Calculated properties

HfTi4N4 [C2/m, no. 12] | r2SCAN with the coupling to phonons | Sommerfeld coefficient γ in r2SCAN 21.94 mJ/(mol K²)
LiCmF4 [I4_1/a, no. 88] | r2SCAN meta-GGA | net moment 0.00 μB per formula unit
CrTeS [R-3m, no. 166] | r2SCAN+rVV10 | sizes of spin moments (with spin-orbit coupling, Cr) 2.62 μB | net spin moment (with spin-orbit coupling) 2.64 μB per formula unit
Lu2Si2O7 [C2/m, no. 12], applied [001]–[010] shear of +2.25% | DD-RSH-CAM+SOC | theoretical band gap 8.66 eV; vs observed: unstrained Lu2Si2O7 (C2/m): optical gap = 7.15 eV (10 K, exciton peak in synchrotron VUV luminescence excitation)
AuNiSn [P-62m, no. 189] | HSE06 hybrid DFT | volume 16.7 Å³ per atom
Ga2SeS [P-3m1, no. 164], 300 K | r2SCAN+rVV10 | lattice thermal conductivity (a) 28 W/(m K) | lattice thermal conductivity (b) 28 W/(m K) | lattice thermal conductivity (c) 1.8 W/(m K)
YMg4Cu [Cmmm, no. 65], (010) face, top layer 2 Mg, then 3 Mg | r2SCAN meta-GGA | surface energy 0.91 J/m²
InZr2Te4 [P2/m, no. 10] | r2SCAN+rVV10 | states at Fermi level with spin-orbit coupling 0.41 per eV per atom
Sc2Se3 [Immm, no. 71], uniaxial strain ∥ [010]: -0.5% | PET-OMat-S (machine-learned potential) | lowest optical phonon at the zone centre (negative if imaginary) 55.50 cm⁻¹
Ba2La2Cu2Fe2O11 [P4mm] | r2SCAN+U | mean Bader charge (Ba) 1.55 e | mean Bader charge (La) 2.19 e | mean Bader charge (Cu) 1.20 e | mean Bader charge (Fe) 1.85 e | mean Bader charge (O) -1.23 e
Sr2CaF6 [Immm, no. 71] | r2SCAN meta-GGA | hole mass (along b) 1.8 m_e | hole mass (along a) 5.7 m_e | hole mass (along c) 6.3 m_e
LaPdZn2 [Cmcm, no. 63] | r2SCAN meta-GGA | interband ε2 (0.5 eV) 64 | interband ε2 (0.75 eV) 43 | interband ε2 (1 eV) 28 | interband ε2 (1.25 eV) 26 | interband ε2 (1.5 eV) 22 | interband ε2 (2 eV) 23
Ca5Fe6O14 [Cmc21] | r2SCAN meta-GGA | largest atomic moment 3.57 μB | magnetisation 0.00 T | lead of parallel spins over the best other order -238 meV per magnetic atom
RbNbO3 [P2/c, no. 13] | r2SCAN meta-GGA (remark: with most of the surface rearranged) | mean surface energy of the equilibrium shape 0.39 J/m² | share of the equilibrium shape on its main form of face 31 % | flatness of the equilibrium shape 1.17 | elongation of the equilibrium shape 1.74 | sphericity of the equilibrium shape 0.86 | formation energy of a 5 nm particle -2.667 eV per atom
Fr2LiMnO4 [Cmc2_1, no. 36] | HSE06 hybrid DFT | sizes of the largest moments within atomic spheres (Mn) 1.57 μB
anatase (TiO2), V(O)–Al(Ti) complex | HSE06 hybrid DFT | transition level above valence band (+2/+1) 0.58 eV | transition level below conduction band (+2/+1) 3.07 eV
RhPt5Sn2 [Pbam, no. 55] | r2SCAN meta-GGA | states at the Fermi level per eV per atom of its element (Rh 4d) 1.11 | states at the Fermi level per eV per atom of its element (Pt 5d) 0.61 | states at the Fermi level per eV per atom of its element (Sn 5s) 0.002 | states at the Fermi level per eV per atom of its element (Sn 5p) 0.025
CuFeBi [P4/nmm] | PET-OMat-S (machine-learned potential) | volume 17.8 Å³ per atom
CaSc2Se4 [P2/m, no. 10] | r2SCAN+rVV10 | shear modulus 35.2 GPa | Young's modulus 86.3 GPa | Poisson ratio 0.22 | density 4.22 g/cm³ | hydrostatic bulk modulus 51.4 GPa | universal anisotropy index 0.45
BeCd4S5 [I-4, no. 82], under 2 GPa pressure | r2SCAN meta-GGA | lattice constant a 8.833 Å | lattice constant c 5.643 Å | density 4.669 g/cm³ | mean distance to the nearest neighbour 2.311 Å
Lu6Ge4O17 [P2/c, no. 13] | r2SCAN meta-GGA | shear modulus 51.0 GPa | Young's modulus 134 GPa | Poisson ratio 0.32 | density 7.31 g/cm³ | hydrostatic bulk modulus 121 GPa | universal anisotropy index 0.96
La2Nb2O5Se2 [I4/mmm, no. 139] | r2SCAN meta-GGA | bulk modulus 111 GPa
TlBa2InO5 [Ima2] | r2SCAN meta-GGA | electrons per atom (filled shells, In 5s) 0.6 | band centre from the valence band top (filled shells, In 5s) -5.24 eV | electrons per atom (filled shells, In 5p) 0.8 | band centre from the valence band top (filled shells, In 5p) -3.25 eV | electrons per atom (filled shells, O 2p) 5.1 | band centre from the valence band top (filled shells, O 2p) -1.81 eV
RbAg2SbS4 [P3221] | r2SCAN+rVV10 shifted to the HSE06 gap | refractive index at 589 nm (across c) 2.71 | refractive index at 589 nm (along c) 2.66